Simulation summary

- Re on AlGaSb₂(001): r2SCAN with HSE06 band edges (remark: this method failed a lab check: a barrier's change between two contacts on one III–V crystal; this method failed a lab check: a barrier's change between two nitrides or other such compounds on Si or Ge) electron injection barrier 0.50 eV, hole injection barrier 0.35 eV
- trigonal Sc₄V₂O₉ (P3̄c1, trigonal): r2SCAN+U energy offset ΔE to the next same-spin valence band 0.00 eV
- trigonal MnNi₃Al₂ (P3̄m1, trigonal), (011̄2) facet, MnNi₃Al₂-terminated, with MnNi₃Al₂ beneath: r2SCAN meta-GGA displacement of surface aluminum atoms away from the middle of the slab 0.05 Å, displacement of surface nickel atoms away from the middle of the slab -0.13 Å, displacement of surface manganese atoms away from the middle of the slab 0.12 Å
- tetragonal InSn₂ (I4/mmm, tetragonal): r2SCAN meta-GGA indium 5s occupation number per atom 1.4, occupied In 5s band centre relative to E_F -4.40 eV, indium 5p occupation number per atom 1.7, occupied In 5p band centre relative to E_F -4.07 eV, tin 5s occupation number per atom 1.7, occupied Sn 5s band centre relative to E_F -6.47 eV
- hexagonal SrRuO₃ (P6₃/mmc, hexagonal): HSE06 hybrid DFT max. abs. magnetic moment per Ru atom (within atomic spheres) 0.95 μ_B, max. abs. magnetic moment per O atom (within atomic spheres) 0.17 μ_B; vs observed: SrRuO3 (Pnma): ordered moment 1.4 μB (for Ru, neutron powder diffraction)
- trigonal SrAlPuO₆ (P3̄1c, trigonal): r2SCAN meta-GGA volume per atom 14.0 Å3/atom
- tetragonal AgPdAuF₆ (P4₂nm, tetragonal), electrons as charge carriers: HSE06+SOC maximum PF/τ at room temperature 10 ×10¹⁰ W/(m K² s), maximum PF/τ at 600 K 24 ×10¹⁰ W/(m K² s), maximum PF/τ at 900 K 35 ×10¹⁰ W/(m K² s)
- trigonal ordered Si₀.₅Sn₀.₅ (P3̄m1, trigonal), -1% uniaxial deformation along [112̄0]: DFT-LDA (remark: doubtful: the gap is so narrow that the bands may be crossed or inverted) computed lowest direct band-gap energy E_dir 0.114 eV
- triclinic ordered TaAs₁.₂₅P₀.₇₅ (P1, triclinic): r2SCAN meta-GGA P–neighbour distance averaged over the 5 closest atoms 2.614 Å
- hexagonal CaAs (P6̄2m, hexagonal): HSE06 hybrid DFT computed band gap 0.38 eV
- cubic BN, vacancy-hydrogen pair (V_B–Hᵢ): HSE06 hybrid DFT pairing energy (> 0 is attractive) for p-type limit, E_F = E_v 3.35 eV, pairing energy (> 0 is attractive) for E_F = E_v + E_g/2 6.79 eV, pairing energy (> 0 is attractive) for neutral defects 7.18 eV
- Sr6TeSe2S3 (C2/m): r2SCAN+rVV10 ΔE_hull 27 meV atom⁻¹, cohesive energy (E_coh) 4.75 eV atom⁻¹, density ρ 4.21 g/cc, SOC-corrected formation energy -2.351 eV atom⁻¹
- stibivanite-2O (VSb₂O₅), neutral vanadium monovacancy, V-rich regime: r2SCAN+U ΔM_tot 1 μ_B
- trigonal Al₅BN₆ (P31m, trigonal), +3% uniaxial deformation along [0001]: DFT (PBEsol) computed lowest direct band-gap energy E_dir 4.334 eV
- hexagonal MoRu₃ (P6̄m2, hexagonal): r2SCAN meta-GGA phonon energy at which the cumulative resistivity at 77 K reaches 50% of its total 18 meV
- Pr2USe5 (Pnma): r2SCAN+rVV10 formation energy from the elements -2.00 eV atom⁻¹
- rhombohedral CaSc₂TiO₆ (R3, rhombohedral), nitrogen dopant on an oxygen site, 9b position, fractional coordinates 0.02, 0.33, 0.12: DD-RSH-CAM (+3/+2) thermodynamic transition level above the valence band edge 2.59 eV, (+3/+2) thermodynamic transition level below the conduction band edge 4.06 eV, (0/-1) thermodynamic transition level above the valence band edge 3.00 eV, (0/-1) thermodynamic transition level below the conduction band edge 3.64 eV
- orthorhombic MgRuGa (Pmmm, orthorhombic): SevenNet-l3i5 (machine-learned potential) (remark: without LO-TO splitting) maximum zone-center phonon frequency (no LO-TO splitting) 236 cm^-1
- trigonal ordered MoTe₀.₅Se₁.₅ (P3m1, trigonal), for T = 600 K: r2SCAN+rVV10 v_median of heat carriers along the axis of smallest κ 1.4 km/s, median lifetime of heat-carrying phonons along the direction of lowest thermal conductivity 57 ps
- orthorhombic Mo₄TcSiB₂ (Fmm2, orthorhombic): r2SCAN with the coupling to phonons Sommerfeld constant from r2SCAN with any spin-orbit coupling correction included 24.12 mJ/(mol K²)
- Pd2Pt2SeS3 (P-4m2), (001) surface, ending in Se over Pd: r2SCAN meta-GGA work function Φ 4.81 eV
- tetragonal Pd₄CuAg₄ (I4/mmm, tetragonal): r2SCAN meta-GGA ε_2 at 3 eV excluding the intraband (Drude) term 9.8, ε_2 at 5 eV excluding the intraband (Drude) term 4.6
- cubic Tl₂Mn₂O₇ (Fd3̄m, cubic): r2SCAN+U average QTAIM charge of Tl 1.70 e, average QTAIM charge of Mn 2.04 e, average QTAIM charge of O -1.07 e
- melt-quenched amorphous lanthanum yttrium aluminum oxynitride (Y/(La+Y+Al) = 0.24, Al/(La+Y+Al) = 0.22, N/(N+O) = 0.39): r2SCAN+rVV10 (remark: a learned potential made the glass; this method failed its lab check; its conductivities tend to be low) Allen-Feldman thermal conductivity at room temperature 0.722 W/(m K), thermal diffusivity a (T = 300 K) 0.354 mm²/s